First-principles data

TaRhCo<sub>2</sub> in P4/mmm was studied in DFT (PBE) (remark: without LO-TO splitting), where its highest-frequency Γ mode without LO–TO splitting equals 246 1/cm.
Within r2SCAN+U, ZnMn<sub>2</sub>Cl<sub>6</sub> in P4<sub>2</sub>/mnm is found to have a maximum altermagnetic splitting ΔE<sub>max</sub> of 0.59 eV, an average altermagnetic (AM) splitting of opposite-spin bands of 0.087 eV and an energy of the lowest non-altermagnetic order relative to the lowest altermagnetic order of 0.7 meV per magnetic atom.
Experimentally, RuO2 (P42/mnm) has a density of 7.05 g/cm³ (tetragonal, 298 K). Within DFT (PBEsol), RuO<sub>2</sub> in P4<sub>2</sub>/mnm is found to have a calculated density of 7.17 g cm⁻³ and an electronic density of states at the Fermi level N(E<sub>F</sub>) of 0.57 per eV per atom.
TlAuS<sub>2</sub> in Pmmm was studied in r2SCAN meta-GGA, where its V/N equals 26 Å^3/atom.
Within r2SCAN+rVV10, LuCdInSe₃ in Cmcm, No. 63 is found to have a calculated density of 6.65 g cm⁻³, an energy relative to competing phases of 99 meV/atom and an energy of cohesion of 3.91 eV per atom.
Within r2SCAN meta-GGA, KLi<sub>2</sub>H<sub>3</sub>S<sub>3</sub> in Cm is found to have a V/N of 19 Å^3/atom.
As measured, FeCl2 (R-3m) has a volume of 21.91 Å³/atom (diffraction). Within r2SCAN+U, FeCl2 in Pnnm is found to have a V/N of 21 Å^3/atom.
As measured, Li3N (P6/mmm) has a formation enthalpy of -165 kJ/mol (298 K). Li<sub>3</sub>N in P6/mmm was studied in the RPA on formation and cohesion (on PBE's orbitals), where its RPA formation energy equals -0.43 eV per atom and its atomisation energy per atom within the random phase approximation (RPA) equals 2.74 eV per atom.
Within r2SCAN+rVV10, Li<sub>4</sub>Cu<sub>2</sub>S<sub>3</sub> in Cmcm is found to have a theoretical bandgap of 2.0 eV.
Within DFT (PBE), NaReO<sub>4</sub> in P-1 is found to have a magnetic moment of 0.0 μ_B/atom.
Ba(OH)F in Imm2 was studied in r2SCAN+rVV10, where its maximum thickness-extensional electromechanical coupling k_t² equals 0.2 %, its maximum longitudinal piezoelectric strain coefficient equals 2.0 pC/N, its piezoelectric coefficient e<sub>33</sub> along the direction of its maximum equals 0.13 C/m², its maximum effective transverse piezoelectric coefficient e<sub>31</sub>,f equals 0.17 C/m², its maximum piezoelectric voltage constant g<sub>33</sub> equals 28.3 mV m/N and its (e<sub>31</sub>,f²/ε)_max equals 0.4 GPa.
Within r2SCAN meta-GGA, VNb<sub>2</sub>CN<sub>2</sub> in I4/mmm is found to have a calculated density of 7.359 g cm⁻³, a mean nearest-neighbor separation of 2.096 Å, an a-axis lattice constant of 3.058 Å, a unit-cell parameter c of 13.36 Å and a V-site bond length averaged over the 6 nearest neighbours of 2.183 Å.